Calculated properties

r2SCAN with HSE06 band edges run on crystalline Mo3AlC4 on amorphous HfO2 with 7 O/nm² between them (remark: a learned potential made the glass; doubtful) finished: p-type Schottky barrier = 3.857 eV
GFN1-xTB (tight binding) run on AlB4P3As2 (space group R3m), at 1.5 GPa (remark: without LO-TO splitting) finished: highest-frequency Γ mode without LO–TO splitting = 729 cm^-1
r2SCAN with HSE06 band edges run on monoclinic B4C (space group Cm, no. 8), interstitial hydrogen atom (H_{i}), growth conditions giving the lowest defect formation energy finished: formation energy (charge +1, Fermi level at VBM) = 0.52 eV, formation energy (charge 0, Fermi level at VBM) = 3.51 eV, formation energy (charge -1, Fermi level at VBM) = 5.23 eV
DFT-PBEsol run on anatase TiO2, [001] axis strained uniaxially by -0.8% (remark: doubtful: two programs disagree under PBEsol) finished: mean κ_lat (T = 300 K) = 9.580 W/mK, κ_lat ⊥ c at room temperature = 11.10 W/mK, direction-averaged lattice contribution to the thermal conductivity at room temperature with every element isotopically pure = 9.612 W/mK; vs experiment: TiO2 (I41/amd): thermal conductivity = 13.9 W/(m K) (film, 345 nm, in the basal plane, 295 K, beam-offset time-domain thermoreflectance); TiO2 (anatase, I41/amd): thermal conductivity = 5.7 W/(m K) (300 nm polycrystalline sputtered film, through-thickness, electrical conductivity below 3 S/m, pulsed light heating thermoreflectance)
DFT-r2SCAN run on rhombohedral NiCo2MnTe6 (space group R3, no. 146) finished: formation energy per atom = -0.16 eV/atom
strained cells' stresses (r2SCAN+rVV10) run on cubic SnS (space group P213, no. 198), temperature: 300, carriers: holes, doping: 19 finished: input longitudinal modulus for the AMSET calculation = 52 GPa
r2SCAN+U run on BiVO3 (space group P21/c) finished: abs(m_spin) on V (SOC) = 1.53 Bohr magnetons
r2SCAN+rVV10 run on Ag7Hg4AlSn3MoTe8Se8 (space group P1), (001) surface finished: surface energy γ = 0.46 J/m²
DFT-PBEsol run on rhombohedral CdSiBr6 (space group R-3, no. 148) finished: lowest zone-center optical phonon frequency (negative if imaginary) = 47.57 cm^-1
PET-OMat-S (machine-learned potential) run on rhombohedral In4GaN2Sb3 (space group R3m, no. 160) finished: C44 = 14.80 GPa, polycrystalline Poisson's ratio ν (Hill average) = 0.368, longitudinal wave speed cL in a polycrystal = 3.296 km/s, isotropic aggregate VS = 1.506 km/s, θD from the mean sound velocity = 170.4 K
Boltzmann equation in r2SCAN run on Cs2Rb2Mg3Br4Cl6 (space group Cmce), temperature: 300 finished: mean relative phonon linewidth at room temperature (BTE, r2SCAN) = 9.19 %
r2SCAN+rVV10 run on monoclinic Tl3CeSb2S6 (space group C2/m, no. 12) finished: magnetization = 0.037 T
r2SCAN+rVV10 run on monoclinic K3LaCe2S6 (space group C2/m, no. 12) finished: magnetization = 0.069 T
dielectric-dependent PBE0 run on a-Hf0.8Ge0.2O2 on top of silicon (remark: a learned potential made the glass; this method failed its lab check) finished: calculated band-gap energy of the gate insulator = 6.070 eV
GAM run on hexagonal Ta5As2P3 (space group P-6m2, no. 187), sulfur substituting for phosphorus (S_{P}) (site 2 of 2), 1/9 substitution (remark: doubtful: it includes the strain energy of another functional's geometry) finished: substitutional energy = 0.57 eV
DFT-r2SCAN run on monoclinic PbTi2O6 (space group C2/m, no. 12) finished: wavenumber of the most intense Raman band = 722 cm^-1, area percentage of the strongest Raman peak = 20, scattering efficiency of the strongest Raman-active phonon = 2000 ×10⁻⁹ per cm per sr, differential Raman cross section per unit volume summed over all lines = 9800 ×10⁻⁹ per cm per sr, average high-frequency dielectric constant ε∞ = 6.50